Calculated properties

Task: estimate the r2SCAN result for trigonal SeTe₃VW [P3m1, no. 156].
Answer: magnetization M 0.16 μ_B/atom

Q: What does r²SCAN+rVV10 give for AgZnMoO4(OH) [Pnma]?
A: The pressure coefficient of the mean refractive index is 13.43 10⁻³ per GPa, the largest stress-optical coefficient is 8.85 per TPa, the maximum acousto-optical figure of merit n⁶p²/(ρv³) for longitudinal sound waves is 15.25 10⁻¹⁵ s³/kg and the maximum Brillouin figure of merit n⁷p²/(ρv) is 664 10⁻⁹ m² s/kg.

Q: What does r2SCAN give for rhombohedral Ca₂P [R-3m, no. 166]?
A: The mass density is 1.75 g/cm^3 and the D(EF) is 0.47 per eV per atom.

Task: estimate the PBEsol result for A15 GaNb₃.
Answer: mean atomic volume 16.8 Å³/atom
In the lab, it shows a volume of 17.21 Å³/atom (diffraction).

Q: What does PBEsol give for antifluorite Li₂Se (uniaxial strain ε = +0.8% along [001])?
A: The orientationally averaged effective hole mass (harmonic average) is 0.560 m_0, the G_VRH is 26.71 GPa, the VRH Young's modulus is 63.72 GPa, the energy difference ΔE with respect to the unstrained lattice is 0.202 meV/atom and the stress along the uniaxial loading direction (positive for tension) is 0.486 GPa.

Task: estimate the r2SCAN result for tetragonal As₂CaPd₂ [I4/mmm, no. 139].
Answer: mass density 7.07 g/cm^3, E_coh per atom 4.00 eV/atom and D(EF) 0.35 per eV per atom

Task: estimate the PBE result for a neutral Si-on-Al antisite in LaAlSi [I41md] (30-atom cell, from the pure elements).
Answer: formation energy 0.24 eV

Task: estimate the HSE06 result for rhombohedral F₆SbTl [R-3, no. 148].
Answer: theoretical minimum direct band gap 5.68 eV

Q: What does HSE06 give for GeSO3F4 [C2]?
A: The theoretical minimum direct band gap is 6.55 eV.

Task: estimate the MEAM (force field) result for 2H-AlN ((10-10) biaxial strain, ε = +0.5%).
Answer: mean atomic volume 10.5 Å³/atom
Experiment gives unstrained AlN (P63mc) a volume of 10.43 Å³/atom (diffraction).

Q: What does PBEsol give for rock-salt ZrC [Fm-3m] (at 3 GPa)?
A: The bulk elastic modulus is 249 GPa.
As measured, ZrC (Fm-3m) at ambient pressure has a bulk modulus of 206 GPa (298 K).

Task: estimate the r2SCAN result for trigonal CdF₆Pb₂ [P-3m1, no. 164].
Answer: mean atomic volume 15.9 Å³/atom

Q: What does PBEsol give for hexagonal AlZn₅ [P6₃/mmc, no. 194]?
A: The magnetization M is 0.00 μ_B/atom.

Task: estimate the r2SCAN result for cubic perovskite NbO₃Rb (remark: doubtful).
Answer: orientationally averaged effective hole mass (harmonic average) 1.481 m_0

Q: What does r2SCAN give for orthorhombic Pd₂Th [Cmcm, no. 63]?
A: The magnetization M is 0.00 μ_B/atom.

Q: What does HSE06 give for trigonal CoMoNiO₆ [P312, no. 149]?
A: The Eg (HSE06) is 2.02 eV.

Q: What does r²SCAN+rVV10 give for a (100)-oriented surface of tetragonal O₆PbSnTi₂ [P4mm, no. 99]?
A: The specific surface energy is 1.46 J/m^2.

Q: What does r2SCAN give for rhombohedral AuSb₄ [R-3m, no. 166]?
A: The mean atomic volume is 27.5 Å³/atom.

Q: What does GLLB-SC give for cubic Rb₂Se (+2.4% equibiaxial strain in (001), other strain components zero) (remark: doubtful)?
A: The orientationally averaged effective hole mass (harmonic average) is 3.521 m_0.

Task: estimate the r2SCAN result for monoclinic Dy₂OS₂ [P2₁/c, no. 14].
Answer: mass density 7.02 g/cm^3 and energy above the convex hull of competing phases 9 meV/atom

Q: What does r²SCAN+rVV10 give for hexagonal CsI₃Mn [P6₃/mmc, no. 194]?
A: The mass density is 4.83 g/cm^3, the energy above the convex hull of competing phases is -18 meV/atom and the E_coh per atom is 2.96 eV/atom.

Q: What does LDA give for hexagonal CSi [P-6m2, no. 187] ((0001) biaxial strain, ε = -0.5%)?
A: The mean atomic volume is 13.1 Å³/atom.
Experimentally, unstrained CSi (R3m) has a volume of 10.35 Å³/atom (diffraction).

Q: What does PBEsol give for trigonal C₂HfTa [P-3m1, no. 164] (remark: without LO-TO splitting)?
A: The highest-frequency Γ mode without LO–TO splitting is 647 cm-1.

Q: What does PBE+D3(BJ) give for a 2D sheet of monoclinic PtSSe [P2₁/m, no. 11] (1 monolayer)?
A: The energy of cleavage is 0.60 J/m^2.